First-principles data

1. Cu₂In₂S₃Te in C2, Cd atom occupying a Cu lattice site, 1 out of 8: r2SCAN+SOC (remark: doubtful: it includes the strain energy of another functional's geometry) substitution energy 0.4 eV
2. Ti₆ZnSn in Pm-3: DFT (PBEsol) lowest optical phonon at the zone centre (negative if imaginary) 120.8 cm⁻¹, electron-phonon coupling constant λ 0.561, electrons' mean free path at 300 K 2.181 nm
3. LaMnO3 in Pnma: r2SCAN+U log moment slope with log volume 0.28, hydrostatic bulk modulus 161 GPa; vs lab value: bulk modulus = 108 GPa
4. SrCa₂As₂ in P-3m1, +2.4% biaxial strain parallel to (0001), zero out-of-plane strain: DFT (PBEsol) lowest optical phonon at the zone centre (negative if imaginary) 90.40 cm⁻¹, mean electronic relative permittivity 7.557, long-wavelength refractive index (mean over directions) 2.749, birefringence (extraordinary less ordinary index) 0.121
5. LiSi in I4₁/a, electrons: HSE06 + spin-orbit coupling highest power factor over relaxation time (300 K) 15 ×10¹⁰ W/(m K² s), highest power factor over relaxation time (600 K) 43 ×10¹⁰ W/(m K² s), highest power factor over relaxation time (900 K) 72 ×10¹⁰ W/(m K² s)
6. Sc₂Mo₃Si₄ in Pnma, electrons: r2SCAN + spin-orbit coupling (remark: The undoped crystal's own electrons and holes change the coefficient by 10 μV/K or more up to 10²¹ per cm³ at 300 K, up to 10²¹ at 600 K and up to 10²¹ at 900 K, and the second set's often at heavier doping and lower temperature too. Those values, of which some even have their sign reversed, hang on the overlap, and on giving electrons and holes the same relaxation time. HSE06 gives these bands no gap) Seebeck coefficient at 300 K (doping 1e+18 per cm³) 10 μV/K, Seebeck coefficient at 300 K (doping 1e+19 per cm³) 9 μV/K, Seebeck coefficient at 300 K (doping 1e+20 per cm³) -4 μV/K, Seebeck coefficient at 300 K (doping 1e+21 per cm³) -59 μV/K
7. Au₂TeS in Cmc2₁: DFT (r2SCAN) (remark: doubtful: it relaxed to a cell whose proportions differ from the given one's by over 8%) volume 25 Å³ per atom
8. Cr5MnSi2 in P-4m2, neutral Si-on-Cr antisite (site 2 of 2), 32-atom cell, from the pure elements: optB86b-vdW (remark: doubtful: it includes the strain energy of another functional's geometry) formation energy 0.9 eV
9. ZnSiAs₂(101) [I-42d]/CuInS₂(101) [I-42d] heterojunction, lattice match 2: r2SCAN+rVV10 with dielectric-dependent hybrid r2SCAN band edges (remark: this method missed its lab check) valence offset (film less substrate) 0.36 eV, conduction offset (film less substrate) 0.97 eV
10. CuMnTe₂ in P-4m2: r2SCAN+rVV10 magnetic moment 1.0 μB per atom
11. Ag₂CrF₅ in Immm: r2SCAN+U energy above hull 0.0 meV/atom, density 5.55 g/cm³
12. K₂UO₄ in I4/mmm: r2SCAN + spin-orbit coupling undoped conductivity over relaxation time (900 K) 0.00041 ×10¹⁸ per Ω m s
13. Cu₂MgSe₂ in Pnnm: DFT (r2SCAN) formation energy -0.6 eV per atom
14. La3Mg2Pt3 in P63/mcm: DFT (r2SCAN) quadrupole coupling size (Mg) 0.659 MHz, highest NQR line (Mg) 0.198 MHz
15. Cu(IO3)2 in P21: DFT (r2SCAN) bulk modulus 36 GPa
16. Sr₂LaAgSe₄ in P2/m: r2SCAN+rVV10 elastic constant (C44) 31.1 GPa, elastic constant (C55) 29.6 GPa, elastic constant (C66) 19.8 GPa, elastic constant (C15) -8.7 GPa, elastic constant (C25) 4.8 GPa, elastic constant (C35) -2.8 GPa